formula & symmetry & system & measured & functional & result \\
\hline
magnesium germanium nitride (MgGeN$_2$) & R3m, #160 & under biaxial strain of -1.2% in the (0001) plane & unstrained MgGeN2 (Pna21): density 4.41 g/cm³ (X-ray density, X-ray powder diffraction) & GGA-PBEsol & a-axis length 3.161 Å; c 16.28 Å; mass density 4.419 g/cm^3; avg. NN distance r$_{NN}$ 1.867 Å; minimum distance from Ge to its nearest neighbors 1.755 Å; maximum distance from Ge to its first-shell neighbors 1.978 Å \\
RuCoSn2 & P21 & -1% biaxial strain in the (010) plane & - & GGA-PBE & a-axis length 5.070 Å; unit cell dimension b 5.195 Å; c 5.093 Å; mass density 9.841 g/cm^3; avg. NN distance r$_{NN}$ 2.626 Å; minimum distance from Ru to its nearest neighbors 2.636 Å \\
MgBe$_2$N$_2$ & P$\bar{3}$m1, #164 & +0.5% [0001] uniaxial strain & unstrained MgBe2N2 (P-3m1): a = 2.955, c = 5.088 Å (diffraction) & GGA-PBEsol & a-axis length 2.947 Å; c 5.106 Å; mass density 3.041 g/cm^3; avg. NN distance r$_{NN}$ 1.857 Å; minimum distance from Be to its nearest neighbors 1.768 Å; maximum distance from Be to its first-shell neighbors 1.799 Å \\
Sc$_4$InN$_5$ & R$\bar{3}$m, #166 & - & - & GGA-PBEsol & a-axis length 3.194 Å; c 38.80 Å \\
zinc germanium dinitride (ZnGeN$_2$) & P$\bar{6}$m2, #187 & - & - & rev-vdW-DF2 & a-axis length 3.298 Å; c 5.539 Å; mass density 5.282 g/cm^3; avg. NN distance r$_{NN}$ 1.904 Å \\
perovskite potassium metatantalate & - & at 20 GPa & KTaO3 (Pm-3m) at ambient pressure: a = 3.989 Å (single crystal); KTaO3 (cubic perovskite, Pm-3m) at ambient pressure: density 7.022 g/cm³ (calculated from crystal structure) & GGA-PBEsol & a-axis length 3.883 Å; mass density 7.603 g/cm^3; avg. NN distance r$_{NN}$ 2.102 Å; minimum distance from Ta to its nearest neighbors 1.941 Å; maximum distance from Ta to its first-shell neighbors 1.941 Å; volume strain ε$_V$ -7.849 % \\
silver subfluoride (Ag$_2$F) & - & - & a = 3.002, c = 5.701 Å (trigonal (C6)), density 8.78 g/cm³ (calculated from crystal structure, X-ray density) & GGA-PBEsol & a-axis length 2.944 Å; c 5.743 Å; mass density 9.041 g/cm^3; avg. NN distance r$_{NN}$ 2.454 Å; minimum distance from F to its nearest neighbors 2.454 Å; maximum distance from F to its first-shell neighbors 2.454 Å \\
wurtzite ZnO & P63mc & +3.6% biaxial strain in the (0001) plane & unstrained ZnO (wurtzite, P63mc): a = 3.25, c = 5.206 Å (powder, biosynthesised at pH 12, crystallite size about 15 nm, X-ray diffraction), density 5.7 g/cm³ (300 K) & GGA-PBEsol & a-axis length 3.348 Å; c 5.004 Å; mass density 5.564 g/cm^3; avg. NN distance r$_{NN}$ 1.997 Å; minimum distance from O to its nearest neighbors 1.997 Å; maximum distance from O to its first-shell neighbors 2.000 Å \\
antifluorite dipotassium telluride & - & - & a = 8.15 Å (fluorite, X-ray diffraction), density 2.51 g/cm³ (fluorite, X-ray) & GGA-PBEsol & a-axis length 8.063 Å; mass density 2.607 g/cm^3; avg. NN distance r$_{NN}$ 3.492 Å \\
Hf$_2$Ti$_3$N$_5$ & I4/mmm, #139 & oxygen dopant on a nitrogen site (next to 6 Ti), 10% O doping & - & GGA-PBEsol & a-axis length 3.074 Å; c 21.73 Å; mean dopant–neighbour distance over the 6 closest atoms 2.163 Å; volume change per atom 0.169 % \\
Ni$_2$Cu$_3$ & C2/m, #12 & under biaxial strain of -1.5% in the (001) plane & - & r²SCAN & a-axis length 7.732 Å; unit cell dimension b 3.489 Å; c 5.524 Å; mass density 9.431 g/cm^3; avg. NN distance r$_{NN}$ 2.451 Å; minimum distance from Cu to its nearest neighbors 2.455 Å \\
hexagonal graphite (carbon) & - & - & a = 2.464, c = 6.711 Å (hexagonal graphite, neutron diffraction), density 2.267 g/cm³ (graphite, 288 K, natural mineral) & rev-vdW-DF2 & a-axis length 2.465 Å; c 6.580 Å; mass density 2.304 g/cm^3; avg. NN distance r$_{NN}$ 1.423 Å; minimum distance from C to its nearest neighbors 1.423 Å; maximum distance from C to its first-shell neighbors 1.423 Å \\